At the a learned potential, quasi-harmonic to first order, at constant pressure, on a structure that the potential relaxed and DFT didn't level, TbScNi2 in Fm-3m, #225 shows a heat capacity at constant pressure at 300 K by a learned potential of 98.0 J/(mol K). According to PET-OMAD, quasi-harmonic to first order, at constant pressure (on a structure that the potential relaxed and DFT didn't), Hf2WB2 in P4/mbm, #127 has a heat capacity at constant pressure at 300 K by a learned potential of 105.0 J/(mol K). According to a learned potential, quasi-harmonic to first order, at constant pressure, on a structure that the potential relaxed and DFT didn't, TbRh2P2 in P4/nmm has a heat capacity at constant pressure at 300 K by a learned potential of 114.5 J/(mol K). According to a learned potential, quasi-harmonic to first order, at constant pressure, on a structure that the potential relaxed and DFT didn't, Nd2LuC6 in I4/mmm has a heat capacity at constant pressure at 300 K by a learned potential of 171.9 J/(mol K). According to a learned potential, quasi-harmonic to first order, at constant pressure, on a structure that the potential relaxed and DFT didn't, Na2Sr2PbO5 in C2/m has a heat capacity at constant pressure at 300 K by a learned potential of 220 J/(mol K). According to a learned potential, quasi-harmonic to first order, at constant pressure, on a structure that the potential relaxed and DFT didn't, Pd5Ga3 in Cmmm, #65 has a heat capacity at constant pressure at 300 K by a learned potential of 197.6 J/(mol K). At the PET-OMAD, quasi-harmonic to first order, at constant pressure (on a structure that the potential relaxed and DFT didn't) level, SbO(PO4) in C2/c, #15 shows a heat capacity at constant pressure at 300 K by a learned potential of 116.9 J/(mol K). According to a learned potential, quasi-harmonic to first order, at constant pressure, on a structure that the potential relaxed and DFT didn't, TiP2 (titanium diphosphide) in Pnma, #62 has a heat capacity at constant pressure at 300 K by a learned potential of 64.8 J/(mol K). At the PET-OMAD, quasi-harmonic to first order, at constant pressure (on a structure that the potential relaxed and DFT didn't) level, Ca2PdCu2Zn4 in C2/m, #12 shows a heat capacity at constant pressure at 300 K by a learned potential of 217.8 J/(mol K). According to a learned potential, quasi-harmonic to first order, at constant pressure, on a structure that the potential relaxed and DFT didn't, Ir5Zn2B2As in P4/mbm, #127 has a heat capacity at constant pressure at 300 K by a learned potential of 226 J/(mol K). At the a learned potential, quasi-harmonic to first order, at constant pressure, on a structure that the potential relaxed and DFT didn't level, BaCu4S3 in Cmcm shows a heat capacity at constant pressure at 300 K by a learned potential of 191.2 J/(mol K). At the PET-OMAD, quasi-harmonic to first order, at constant pressure (on a structure that the potential relaxed and DFT didn't) level, Mg2Pt2In in P4/mbm, #127 shows a heat capacity at constant pressure at 300 K by a learned potential of 119.5 J/(mol K). At the PET-OMAD, quasi-harmonic to first order, at constant pressure (on a structure that the potential relaxed and DFT didn't) level, TcSiP in C2/m shows a heat capacity at constant pressure at 300 K by a learned potential of 64.8 J/(mol K). At the PET-OMAD, quasi-harmonic to first order, at constant pressure (on a structure that the potential relaxed and DFT didn't) level, K2CdSnS4 in P2/m, #10 shows a heat capacity at constant pressure at 300 K by a learned potential of 193.6 J/(mol K). At the PET-OMAD, quasi-harmonic to first order, at constant pressure, on a structure that the potential relaxed and DFT didn't level, LiCu2Zn3 in P-3m1, #164 shows a heat capacity at constant pressure at 300 K by a learned potential of 144.0 J/(mol K). According to PET-OMAD, quasi-harmonic to first order, at constant pressure (on a structure that the potential relaxed and DFT didn't), Ba3Rh5In in P-3m1, #164 has a heat capacity at constant pressure at 300 K by a learned potential of 229.5 J/(mol K). At the a learned potential, quasi-harmonic to first order, at constant pressure, on a structure that the potential relaxed and DFT didn't level, anti-Th3P4-type Y4Sb3 shows a heat capacity at constant pressure at 300 K by a learned potential of 172.2 J/(mol K). At the a learned potential, quasi-harmonic to first order, at constant pressure, on a structure that the potential relaxed and DFT didn't level, Ca4NiO6 in R-3c, #167 shows a heat capacity at constant pressure at 300 K by a learned potential of 221 J/(mol K). According to PET-OMAD, quasi-harmonic to first order, at constant pressure (on a structure that the potential relaxed and DFT didn't), HfTi2W5 in I4/mmm, #139 has a heat capacity at constant pressure at 300 K by a learned potential of 192.0 J/(mol K). At the a learned potential, quasi-harmonic to first order, at constant pressure, on a structure that the potential relaxed and DFT didn't level, La3TiSb5 in P6_3/mcm, #193 shows a heat capacity at constant pressure at 300 K by a learned potential of 222.3 J/(mol K). Measurements on La3TiSb5 (P63/mcm) find a heat capacity of 224 J/(mol K) (single crystal, 300 K, relaxation calorimetry). According to a learned potential, quasi-harmonic to first order, at constant pressure, on a structure that the potential relaxed and DFT didn't, AgP2 (silver diphosphide) in P2_1/c, #14 has a heat capacity at constant pressure at 300 K by a learned potential of 66.0 J/(mol K). Experiment gives it a heat capacity of 72.6 J/(mol K) (298.15 K). According to a learned potential, quasi-harmonic to first order, at constant pressure, on a structure that the potential relaxed and DFT didn't, HoHg in Pm-3m has a heat capacity at constant pressure at 300 K by a learned potential of 50.2 J/(mol K). According to a learned potential, quasi-harmonic to first order, at constant pressure, on a structure that the potential relaxed and DFT didn't, Li3NiCoO5 in C2/m has a heat capacity at constant pressure at 300 K by a learned potential of 180 J/(mol K). According to a learned potential, quasi-harmonic to first order, at constant pressure, on a structure that the potential relaxed and DFT didn't, CsCl-type HfOs has a heat capacity at constant pressure at 300 K by a learned potential of 48.2 J/(mol K). According to PET-MAD, quasi-harmonic to first order, at constant pressure, on a structure that the potential relaxed and DFT didn't, ThIrB2 in Pnma has a heat capacity at constant pressure at 300 K by a learned potential of 82.4 J/(mol K). According to PET-MAD, quasi-harmonic to first order, at constant pressure (on a structure that the potential relaxed and DFT didn't), alpha-thorium(IV) silicate (ThSiO4) has a heat capacity at constant pressure at 300 K by a learned potential of 106.8 J/(mol K). According to a learned potential, quasi-harmonic to first order, at constant pressure, on a structure that the potential relaxed and DFT didn't, DyRhBi in F-43m, #216 has a heat capacity at constant pressure at 300 K by a learned potential of 74.7 J/(mol K). According to a learned potential, quasi-harmonic to first order, at constant pressure, on a structure that the potential relaxed and DFT didn't, YCd2 in P6/mmm, #191 has a heat capacity at constant pressure at 300 K by a learned potential of 74.7 J/(mol K). At the a learned potential, quasi-harmonic to first order, at constant pressure, on a structure that the potential relaxed and DFT didn't level, Ni3MnO4 in Cmmm shows a heat capacity at constant pressure at 300 K by a learned potential of 166.4 J/(mol K). At the PET-OMAD, quasi-harmonic to first order, at constant pressure (on a structure that the potential relaxed and DFT didn't) level, Ca2Pt2In in P4/mbm shows a heat capacity at constant pressure at 300 K by a learned potential of 123.0 J/(mol K). At the a learned potential, quasi-harmonic to first order, at constant pressure, on a structure that the potential relaxed and DFT didn't level, Co2BeSi in Fm-3m, #225 shows a heat capacity at constant pressure at 300 K by a learned potential of 82.4 J/(mol K). At the a learned potential, quasi-harmonic to first order, at constant pressure, on a structure that the potential relaxed and DFT didn't level, pyrolusite (manganese(IV) oxide) (MnO2) shows a heat capacity at constant pressure at 300 K by a learned potential of 52.8 J/(mol K). When MnO2 (P42/mnm) is measured, the heat capacity is 54 J/(mol K) (β, 298 K).